| Compound | Symmetry | Case | Functional | Remark | Result | measured |
|---|---|---|---|---|---|---|
| Ge3TeSe2 | P-3m1 | - | r²SCAN+rVV10 | - | mean atomic volume 25 Å³ per atom | - |
| RbCuF4 | No. 140 | - | r²SCAN+U | - | computed smallest valence-to-conduction band separation at the same k-point 2.39 eV | - |
| Ge9Si5 | No. 8 | tin substituting for silicon (site 2 of 5), 1 out of 15 | r²SCANh | - | computed largest energy gap near the Fermi level 1.146 eV; computed HOMO-LUMO energy gap ΔE_HL 1.146 eV | - |
| α-Pt2Si(112) on top of rhombohedral LaCuO3(01-12) | - | - | r²SCAN+rVV10 | - | ideal work of separation 2.84 J/m^2; shortest distance across the interface 1.63 Å; work function difference (film minus the substrate) -1.08 eV | - |
| AgCu2TaTe4 | No. 111 | (001) surface, slab: large | the study of adsorption in HSE06+D4 (starting from r²SCAN's structures) | - | ΔE_ads(CO) at the HSE06-D4 level -0.80 eV | - |
| ScSbTe3 | No. 62 | positive charge carriers (holes) | r²SCAN+SOC | The undoped crystal's own electrons and holes change the coefficient by 10 μV/K or more up to 10¹⁸ per cm³ at 600 K and up to 10¹⁹ at 900 K, and the second set's often at heavier doping and lower temperature too. Those values hang on the gap, and on giving electrons and holes the same relaxation time. r2SCAN usually makes a gap too narrow. HSE06 gives these bands a gap of 0.95 eV | (S²σ/τ)_max at room temperature 6.5 ×10¹⁰ W/(m K² s); (S²σ/τ)_max at T = 600 K 13 ×10¹⁰ W/(m K² s); (S²σ/τ)_max at T = 900 K 19 ×10¹⁰ W/(m K² s) | - |
| MoN | No. 62 | - | DFT-r2SCAN | - | mean atomic volume 10 Å³ per atom | MoN (P63mc): volume 10.01 Å³/atom (diffraction) |
| Pt2AlSn | No. 11 | - | DFT-r2SCAN | - | volume-normalised absorption cross-section of a small spherical particle in water over 400–700 nm 18 μm²/μm³; volume-normalised absorption cross-section of a small spherical particle in water over 700–1350 nm 6.5 μm²/μm³ | - |